Calculated properties

Cu2TiGa (space group Fm-3m) was studied in r2SCAN, where its bulk modulus B equals 152 GPa.

Within PBEsol, AgCuIn2 (space group P-3m1, trigonal) is found to have a bulk modulus B of 77 GPa.

Within PBE, CuBe3 (space group R3m, rhombohedral) is found to have a bulk modulus B of 134 GPa.

zinc-blende SnGe was studied in PET-OMAD-S (machine-learned potential), where its bulk modulus B equals 49 GPa.

Within r2SCAN, Ti3AuC2 (space group P6_3/mmc, hexagonal) is found to have a bulk modulus B of 189 GPa.

Within PBEsol, Si2GeSn (space group Pmm2, orthorhombic) is found to have a bulk modulus B of 71 GPa.

Within r2SCAN, DyPt3Be2 (space group P6/mmm, hexagonal) is found to have a bulk modulus B of 182 GPa.

HgUO4 (space group Cmmm, orthorhombic) was studied in r²SCAN+rVV10, where its bulk modulus B equals 86 GPa.

GaAl2As2Sb (space group I-4m2, tetragonal) was studied in PBEsol, where its bulk modulus B equals 64 GPa.

Within LDA, CdZn2S2Se (space group I-4m2, tetragonal) is found to have a bulk modulus B of 73 GPa.

EuCdSn (space group P-62m, hexagonal) was studied in r²SCAN+rVV10, where its bulk modulus B equals 49 GPa.

cubic ZnS ((001) plane strained biaxially by +2.4%) was studied in PBEsol, where its bulk modulus B equals 74 GPa. As measured, unstrained ZnS (zincblende, F-43m) has a bulk modulus of 76.9 GPa (experimental value quoted from literature).

tetragonal PdO (space group P42/mmc) was studied in PET-OMAD-S (machine-learned potential), where its bulk modulus B equals 167 GPa.

Within PBEsol, Be4TeS3 (space group P-43m, cubic) is found to have a bulk modulus B of 84 GPa.

Within r2SCAN, NaAlSe2 (space group I4/mcm, tetragonal) is found to have a bulk modulus B of 32 GPa.

GdNiP (space group P6_3/mmc, hexagonal) was studied in r2SCAN, where its bulk modulus B equals 129 GPa.